{"formula": "CoSbO₆P", "sg": "P-1, No. 2", "xc": "r2SCAN+U+rVV10", "volume [Å³ per atom]": 11}
{"formula": "Hf3ZrO8", "sg": "P2/m", "xc": "HSE06 hybrid DFT", "volume [Å³ per atom]": 12}
{"formula": "RuSc₂Ge₂", "sg": "Immm, No. 71", "xc": "r2SCAN meta-GGA", "volume [Å³ per atom]": 18}
{"formula": "Hf2MoIn", "sg": "P4/mmm", "xc": "SCAN+rVV10", "volume [Å³ per atom]": 19}
{"formula": "Bi₂Ca₃O₇", "sg": "Cmc2₁, No. 36", "xc": "r2SCAN meta-GGA", "volume [Å³ per atom]": 15}
{"formula": "AuPd", "sg": "P-3m1, No. 164", "case": "3 + 3 superlattice", "xc": "TPSS", "volume [Å³ per atom]": 16}
{"formula": "CdCuAgGeS₄", "sg": "I-4, No. 82", "xc": "HSE06 hybrid DFT", "volume [Å³ per atom]": 22}
{"formula": "MoSe₄I", "sg": "P-1, No. 2", "xc": "r2SCAN+rVV10", "volume [Å³ per atom]": 28}
{"formula": "tantalum oxide nitride", "sg": "C2/m, No. 12", "observed": "volume 13.51 Å³/atom (diffraction)", "xc": "r2SCAN meta-GGA", "volume [Å³ per atom]": 13}
{"formula": "As₄Te₃", "sg": "R-3m, No. 166", "xc": "r2SCAN+rVV10", "volume [Å³ per atom]": 26}
{"formula": "Ti6O7N3", "sg": "Cm", "xc": "r2SCAN meta-GGA", "volume [Å³ per atom]": 11}
{"formula": "CoZn₄O₅", "sg": "P3m1, No. 156", "xc": "r2SCAN+U", "volume [Å³ per atom]": 12}
{"formula": "FeVP₂O₈", "sg": "P1, No. 1", "xc": "r2SCAN+U", "volume [Å³ per atom]": 12}
{"formula": "AgScBaSe₃", "sg": "Cmcm, No. 63", "xc": "r2SCAN+D3(BJ)-ATM", "volume [Å³ per atom]": 25}
{"formula": "PtNbHfS₆", "sg": "P3m1, No. 156", "case": "-1.5% biaxial strain in the (0001) plane", "xc": "r2SCAN+D3(BJ)", "volume [Å³ per atom]": 20}
{"formula": "TiZr₂Al", "sg": "P4/mmm, No. 123", "xc": "DFT-LDA", "volume [Å³ per atom]": 19}